Calculated properties

- BaInAs (100) [Pnma, No. 62], thickness t = 7.8 Å: HSE06 computed band gap 0.0 eV
- Ra2SrSe3 [P-3m1]: r2SCAN+rVV10 computed band gap 2.5 eV
- Pd$_{6}$Cu$_{2}$B [Fm$\bar{3}$m, No. 225]: PBEsol computed band gap 0.0 eV
- Na3Ce2NpS6 [C2/m]: HSE06 computed band gap 2.0 eV
- Sc2Ni3Si4 [Cmce]: r²SCAN computed band gap 0.0 eV
- RaSr$_{2}$Bi$_{2}$ [P$\bar{3}$m1, No. 164]: HSE06 computed band gap 1.3 eV
- Hf$_{6}$Ni$_{7}$Ga$_{16}$ [Fm$\bar{3}$m, No. 225]: r²SCAN computed band gap 0.0 eV
- YB5O9 [P21/c]: HSE06 computed band gap 7.4 eV
- Pt$_{5}$Se$_{6}$Te$_{4}$ [P$\bar{3}$m1, No. 164], +1.5% strain along [1$\bar{1}$00], no Poisson relaxation: rVV10 computed band gap 0.0 eV
- SrLaBi$_{3}$Nb$_{2}$O$_{11}$Te [P2$_{1}$, No. 4]: r2SCANh computed band gap 0.8 eV
- AlO(OH) [Pmn2$_{1}$, No. 31]: PBEsol computed band gap 6.0 eV
- SrMoO4 [R-3m], on the lattice of SrUO4: PBEsol computed band gap 0.6 eV
- Ca$_{3}$Ta$_{6}$O$_{11}$ [P$\bar{3}$m1, No. 164]: HSE06 computed band gap 1.5 eV
- SrU$_{2}$S$_{6}$ [P$\bar{3}$1m, No. 162]: r2SCAN+rVV10 computed band gap 1.2 eV
- SrZnPdF$_{6}$ [P312, No. 149]: HSE06 computed band gap 4.2 eV
- CsBiSeS [Cm, No. 8]: r²SCAN computed band gap 1.4 eV
- AlNbO$_{4}$ [Cmmm, No. 65], uniaxial [100] strain of -1.5%: HSE06 computed band gap 3.1 eV
- KFeSeS [C2, No. 5]: HSE06 computed band gap 2.2 eV
- CsCrAs$_{2}$O$_{7}$ [P2$_{1}$/c, No. 14]: HSE06 computed band gap 4.4 eV
- C$_{15}$H$_{17}$ClN$_{2}$O [P$\bar{1}$, No. 2]: HSE06 computed band gap 2.3 eV
- KSb$_{4}$F$_{13}$ [I4/m, No. 87]: r2SCAN+rVV10 computed band gap 5.1 eV
- MgZnNi4O8 [C2/m]: r2SCAN+U computed band gap 0.7 eV
- Hf$_{6}$O [R$\bar{3}$, No. 148]: r²SCAN computed band gap 0.0 eV
- ZrGe [P6$_{3}$/mmc, No. 194]: WC computed band gap 0.0 eV; vs experiment: ZrGe (Pnma): band gap 0 eV (metallic, no gap)
- Ga3BN4 [Cm]: HSE06 computed band gap 3.6 eV
- gamma-GaSe [R3m, No. 160], under +1.5% shear between [11$\bar{2}$0] and [1$\bar{1}$00]: HISS computed band gap 2.2 eV; vs experiment: unstrained GaSe (R3m): band gap 2.01 eV (295 K, photoluminescence peak)
- MgY2Al [Fm-3m]: PBEsol computed band gap 0.0 eV
- CeEuF$_{6}$ [Fm$\bar{3}$m, No. 225]: r²SCAN computed band gap 0.0 eV
- PbAu$_{2}$SiSe$_{4}$ [I222, No. 23], using the BaAu$_{2}$SiSe$_{4}$ cell parameters: MS0 computed band gap 0.7 eV
- MoFe4Au [F-43m], -1% biaxial strain in the (001) plane: r²SCAN (remark: doubtful) computed band gap 0.0 eV
- Rb$_{3}$TeSe [P$\bar{6}$, No. 174]: HSE06 computed band gap 1.9 eV
- Ge7Si [R3m]: HSE06 computed band gap 0.9 eV